Simulation summary

DFT (PBEsol) run on RhNi5Cu6 in P2/m, No. 10, Al_Ni center (next to 8 Cu and 4 Ni), substitution level 1/10 finished: substitution energy = -1.67 eV
HSE06 + spin-orbit coupling run on LiBaBS3 in P21/c, electrons finished: maximum power factor per unit relaxation time (PF/τ) at 300 K = 3.6 ×10¹⁰ W/(m K² s), maximum power factor per unit relaxation time (PF/τ) at 600 K = 9.4 ×10¹⁰ W/(m K² s), maximum power factor per unit relaxation time (PF/τ) at 900 K = 16 ×10¹⁰ W/(m K² s)
HSE06 hybrid DFT run on beta-NaFeO2-type ZnGeN2, Al_Ge center (remark: further charges may be stable) finished: (0/1−) acceptor level above the valence band = 0.19 eV, (0/1−) acceptor level below the conduction band = 3.06 eV
r2SCAN+rVV10 run on Er(0001)/cubic GeTe(100) interface finished: minimum interfacial distance = 2.93 Å, potential step due to the interface dipole = -0.80 eV
r2SCAN+U run on YVO3 in C2/c, No. 15 finished: incompressibility = 183 GPa
r2SCAN meta-GGA run on RuGaF6 in R-3, No. 148 finished: calculated largest Eg near the Fermi energy = 0.938 eV, calculated E_gap (HOMO-LUMO) = 0.886 eV
r2SCAN+U run on Ruddlesden–Popper K2NiF4 finished: volume per atom = 15.0 A^3/atom [expt.: volume 15.06 Å³/atom (diffraction)]
r2SCAN meta-GGA run on CsAgBr2 in P4/nmm, No. 129 finished: calculated electronic band gap = 2.36 eV
r2SCAN meta-GGA run on SrIrPtAl5 in Imm2, No. 44 finished: interband imaginary permittivity ε″ at 3 eV = 10, interband imaginary permittivity ε″ at 5 eV = 7.0
r2SCAN meta-GGA run on Zr5AlSn3 in P63/mcm, No. 193 finished: unscreened plasma energy of the conduction electrons = 2.77 eV, unscreened plasma energy (minimum over polarisation directions) = 1.94 eV, first (lowest) plasmon energy = 16.75 eV, solar energy absorption of an opaque layer = 48 %, visible light transmittance of a 10 nm film = 25 %, width of the photon-energy range with hyperbolic dispersion = 0.00 eV
r2SCAN+rVV10 run on NaTlCa2I6 in R3, No. 146 finished: energy above the ground-state hull = 46 meV atom⁻¹, E_coh = 3.17 eV per atom, crystal density = 4.36 g cm⁻³, DFT+SOC formation energy = -1.474 eV per atom
r2SCAN meta-GGA run on RuAsP in Pmn21, No. 31 (remark: signs depend on the cell's orientation) finished: linear EO (Pockels) coefficient r33 = 2.30 pm/V, linear EO (Pockels) coefficient r13 = 1.92 pm/V, linear EO (Pockels) coefficient r23 = 0.94 pm/V, linear EO (Pockels) coefficient r51 = 0.77 pm/V, linear EO (Pockels) coefficient r42 = 0.27 pm/V
r2SCAN meta-GGA run on half-Heusler LiAlSi (remark: without LO-TO splitting) finished: highest Γ-point phonon frequency = 375 cm-1
HSE06 hybrid DFT run on LaKSeTe in R3m finished: calculated min. direct gap = 2.969 eV, G_VRH = 17.86 GPa, aggregate Young's modulus Y (VRH) = 44.57 GPa, single-crystal elastic constant C11 = 60.79 GPa, single-crystal elastic constant C12 = 17.96 GPa, single-crystal elastic constant C13 = 17.08 GPa
r2SCAN meta-GGA run on TlTaS3 in Pnma, No. 62 finished: electron effective mass along b = 0.35 m_e, me* along c = 4.0 m_e, electron effective mass along a = 4.0 m_e
r2SCAN meta-GGA run on Rb3Y3PtO8 in R-3m, No. 166 finished: in-plane (ab) hole effective mass = 2.1 m_e, mh* along c = 4.3 m_e